With r²SCAN, we obtain for LaRuB4 (Pbam) an optical reflectivity R at 450 nm of 44 %, an optical reflectivity R at 550 nm of 45 %, an optical reflectivity R at 633 nm of 44 % and an optical reflectivity R at 650 nm of 44 %.
With r²SCAN, we obtain for Pt₆RhHf (P4/mmm, no. 123) a magnetic moment per atom of 0.24 μB/atom.
Calculations on RuMoZr (I4mm, no. 107) (constrained to the ZrTaRu lattice) with r²SCAN+SOC yield an electronic density of states near the Fermi level (within about 0.2 eV) of 1.249 states/eV per atom and an average v_F of 2.621 10⁵ m/s.
With RPA@r²SCAN, we obtain for PtSe₂ (P2₁/c, no. 14) a ΔH_f of -0.32 eV atom⁻¹.
With r²SCAN, we obtain for Tl3Pu2TiS6 (C2/m) a V_zz at the Ti nucleus of 6.17 ×10²¹ V/m², an asymmetry parameter η of the Ti EFG tensor of 0.31, a modulus of the titanium nuclear quadrupole coupling e²Qq/h of 36.8 MHz and a highest pure quadrupole resonance frequency of titanium of 7.81 MHz.
Calculations on Fe₂YSi₃ (Cmcm, no. 63) with r²SCAN yield a N_4d(E_F) of Y in states/(eV·Y atom) of 0.63, a N_3d(E_F) of Fe in states/(eV·Fe atom) of 0.77 and a N_3p(E_F) of Si in states/(eV·Si atom) of 0.15.
Calculations on the point defect C_{N} in HfMgN₂ (I4₁/amd, no. 141) with r²SCAN with HSE06 band edges yield a number of unpaired spins in charge state +3 of 0.00, a number of unpaired spins in charge state 0 of 1 and a number of unpaired spins in charge state -1 of 0.00.
With r²SCAN+rVV10, we obtain for a film of BiO₂(100) on AlGaN₂(100) [wurtzite (11-20)] a separation work of 1.34 J/m², a shortest distance across the interface of 1.88 angstrom and an interface dipole potential step ΔV of -1.67 eV.
With r²SCAN, we obtain for Zn₇Ba₂F₁₈ (P1̄, no. 2) a bulk modulus of 79 GPa.
Calculations on CoSi₂ (I4/mcm, no. 140) with HSE yield a calculated energy gap of 0.00 eV.
With HSE06 with spin–orbit coupling, we obtain for Hg₀.₆₈₇₅Zn₀.₂₅Cd₀.₀₆₂₅Te/Hg₀.₃₇₅Cd₀.₆₂₅Se₀.₅₆₂₅Te₀.₄₃₇₅ grown on CdTe(001) a conduction band lineup (second layer measured from the first layer) of -0.0939 eV, a valence band lineup (first layer measured from the second layer) of 0.338 eV, a calculated band gap E_g of the first layer of 0.172 eV and a calculated band gap E_g of the second layer of 0.416 eV.
Calculations on Fe12As5 (R32) with r²SCAN yield an optical reflectivity R at 450 nm of 50 %, an optical reflectivity R at 550 nm of 53 %, an optical reflectivity R at 633 nm of 56 % and an optical reflectivity R at 650 nm of 57 %.
With r²SCAN, we obtain for Ir₃Ni₂Co (C2/m, no. 12) a DOS at E_F of 1.01 per eV per atom.
With HSE06 with spin–orbit coupling, we obtain for CB electrons in CuScSi (P6̄2m, no. 189) a maximum S²σ/τ at 300 K of 0.89 ×10¹⁰ W/(m K² s), a maximum S²σ/τ at 600 K of 2.6 ×10¹⁰ W/(m K² s) and a maximum S²σ/τ at 900 K of 2.4 ×10¹⁰ W/(m K² s).
Calculations on HfZn2Ga (P4/mmm) with r²SCAN yield a maximum ρλ over the transport axes of 17.4 ×10⁻¹⁶ Ω m².
Experiment gives RuSi (P213) a band gap of 0.31 eV (activated resistivity). Calculations on B2 RuSi with r²SCAN+rVV10 yield a calculated energy gap of 0.00 eV.
Calculations on In₅Mg₆ (Cmmm, no. 65) with r²SCAN yield an energy width ΔE of the hyperbolic window of 0.00 eV and a mean ε2 over 800–2500 nm (interband only, no Drude term) of 54.
Calculations on C₁₅H₂₆O₃S (P1, no. 1) with r²SCAN yield a bandgap (r2SCAN, SOC not included) of 4.76 eV.
With r²SCAN, we obtain for ZrMgN₂ (I4₁/amd, no. 141) an effective LO phonon energy ħω_LO of 81 meV.
Calculations on calcium ferrite-type CaAl2O4 (Pnma) (at 8 GPa) with r²SCAN yield a calculated energy gap of 5.48 eV.
Calculations on C10H12F6O6 (P21) with r²SCAN+rVV10 yield an avg. Bader vol. (C) of 6.0 Å^3, an avg. Bader vol. (H) of 5.3 Å^3, an avg. Bader vol. (O) of 14.9 Å^3 and an avg. Bader vol. (F) of 14.8 Å^3.
Experimentally, C7H4Br2O (P21/m) has a volume of 12.96 Å³/atom (123 K, diffraction). With r²SCAN+D3(BJ), we obtain for C7H4Br2O (P21/m) a V/N of 12.7 A^3/atom.
With r²SCAN with spin–orbit coupling, we obtain for IrCoNb (P6₃/mmc, no. 194) an orbital magnetic moment of cobalt with spins along c of 0.004 μB and a Co orbital magnetic moment (spin quantization axis along a) of 0.043 μB.
Calculations on a (0 0 1)-oriented MnAgS₂ surface (C2/m, no. 12) (terminated by half a layer of Ag, with S beneath) with r²SCAN yield an outward relaxation of surface Ag atoms relative to the slab center of 0.06 angstrom.